{"compound": "CuGaBr4", "space_group": "I-4", "method": "PBEsol", "remark": "doubtful: two programs disagree under PBEsol", "νH": 0.193}
{"compound": "rock salt vanadium mononitride", "space_group": "Fm-3m, #225", "method": "optPBE-vdW", "νH": 0.280, "longitudinal sound velocity vl (polycrystalline) [km s⁻¹]": 9.258, "polycrystalline transverse sound velocity [km s⁻¹]": 5.119, "θD^el [K]": 821.8, "experiment": "Debye temperature = 527 K (NaCl type, 298 K, diffraction, X-ray Debye-Waller factors); VN (Fm-3m): Poisson's ratio = 0.256 (film, VRH average of measured elastic constants)"}